First-principles data

HSE06 predicts that NpMoO6H2 (space group P-1) has a calculated min. direct gap of 2.00 eV.
HSE06 gives CuICl (space group P-1) a calculated min. direct gap of 1.81 eV and a calculated fundamental gap including spin–orbit effects of 1.60 eV.
HSE06 gives Ag2ErTbSe4 (space group Cmm2) (remark: 4f levels left out) a calculated min. direct gap of 1.82 eV.
HSE06 predicts that Ga2CaP2 (space group R-3m) has a calculated min. direct gap of 1.38 eV and a calculated fundamental gap including spin–orbit effects of 0.67 eV.
r2SCAN+rVV10 gives CsCuHg2Cl8 (space group P-1) a calculated min. direct gap of 0.88 eV and a calculated fundamental gap including spin–orbit effects of 0.85 eV.
HSE06 predicts that rock-salt SrO has a calculated min. direct gap of 4.89 eV. In the lab, SrO (Fm-3m) shows a smallest direct gap of 5.79 eV (NaCl type, single crystal, 2 K, direct gap at X point).
HSE06 predicts that Ta2Fe3Se8 (space group Pbam) has a calculated min. direct gap of 0.80 eV.
HSE06 predicts that NbON (space group Fdd2) has a calculated min. direct gap of 2.20 eV and a calculated fundamental gap including spin–orbit effects of 2.16 eV. Measurements on NbON (P21/c) find a band gap of 2.1 eV (film).